First-principles data

Calculations on indium monosulfide in P6_3/mmc with TASK yield a calculated band gap of 1.96 eV. In experiments on InS (orthorhombic, Pnnm), the band gap is 2.11 eV (single crystal, 10 K, optical absorption).
Calculations on Hg1 Rb2 Se2 in C2/m (at the lattice parameters of Cs2HgSe2) with evGW0@r2SCAN yield a calculated band gap of 3.47 eV.
With hybrid DFT (HSE06), we obtain for Ce1 Na1 Pb2 Te4 in P2/m a calculated band gap of 1.60 eV.
Calculations on Al1 La2 Ni1 O6 in C2/m with hybrid DFT (HSE06) yield a calculated band gap of 2.01 eV.
With hybrid DFT (HSE06), we obtain for strontium zinc oxide in R-3m a calculated band gap of 3.80 eV. Measurements on SrZnO2 (Pnma) find a band gap of 3.95 eV (nanostructure, optical absorption edge).
Calculations on F6 Tl2 W1 in P2_1/c with hybrid DFT (HSE06) yield a calculated band gap of 2.24 eV.
Calculations on Hf1 N2 Nb1 in P6_3/mmc with hybrid DFT (HSE06) yield a calculated band gap of 0.00 eV.
Calculations on Ge1 Pb4 S5 in I4 with DFT-PBEsol yield a calculated band gap of 0.45 eV.